Simulation summary

When Li₂Tl₃NpF₉ (P3̄m1) is calculated with HSE, the calculated E_gap is 3.79 eV.
We ran r2SCAN+D3(BJ)-ATM on γ-magnesium orthogermanate and found that its formation energy per atom is -2.61 eV per atom.
We ran r²SCAN on FeCo₅ (Cmmm) and found that its elastic constant C11 is 243 GPa, its elastic constant C12 is 178 GPa, its elastic constant C13 is 192 GPa, its elastic constant C22 is 258 GPa, its elastic constant C23 is 176 GPa and its elastic constant C33 is 246 GPa.
We ran r²SCAN on iron monoboride (I4₁/amd) (under an applied pressure of 10 GPa) and found that its total magnetic moment per atom is 1.02 μB per atom. In experiments on FeB (Pnma), the net moment is 0.55 μB/atom (from magnetic isotherms, on a polycrystal).
When CaI2 on MoS2 is calculated with r2SCAN+rVV10, the areal binding energy is 11.5 meV/Å^2, the d_int is 3.59 Å and the potential step due to the interface dipole is -0.0919 eV.
We ran r²SCAN on Na2GdIO6 (P21/c) and found that its principal component of the electric field gradient at the sodium site is -0.69 ×10²¹ V/m², its ηQ(Na) is 0.06, its abs(CQ) for Na is 1.73 MHz, its frequency of the uppermost Na NQR line is 0.864 MHz, its principal component of the electric field gradient at the gadolinium site is 4.53 ×10²¹ V/m² and its ηQ(Gd) is 0.95.
We ran r²SCAN on Ni₆Zn₂CN (P4/mmm) and found that its principal component of the electric field gradient at the zinc site is -0.03 ×10²¹ V/m², its principal component of the electric field gradient at the carbon site is -0.29 ×10²¹ V/m², its ηQ(C) is 0.00, its principal component of the electric field gradient at the nitrogen site is 0.44 ×10²¹ V/m², its ηQ(N) is 0.00 and its abs(CQ) for N is 0.217 MHz.
We ran PBEsol+DMFT on TiPdGe (Pnma) and found that its long-time d-shell moment in the paramagnet (maximum over sites) is 0.079 μ_B, its largest instantaneous d-shell magnetic moment is 1.632 μ_B and its m*/m_band is 1.173.
When Co2AlSi (Immm) is calculated with PBEsol+DMFT, the long-time d-shell moment in the paramagnet (maximum over sites) is 0.303 μ_B, the largest instantaneous d-shell magnetic moment is 1.321 μ_B and the m*/m_band is 1.603.
When Fe4As3 (C2/m) is calculated with r²SCAN, the average Fe Bader charge is 0.47 e and the average As Bader charge is -0.63 e.
We ran r2SCAN+rVV10 on AgIn3As2S2 (P-4m2) and found that its shear modulus G is 19 GPa and its tensile modulus is 53 GPa.
When AgCoF4 (Cmmm) is calculated with r2SCAN+U shifted to the HSE06 gap, the n (E ∥ a, λ = 589 nm) is 1.75, the refractive index nb at 589 nm is 3.35 and the real part of the refractive index for E ∥ c at 589 nm is 2.03.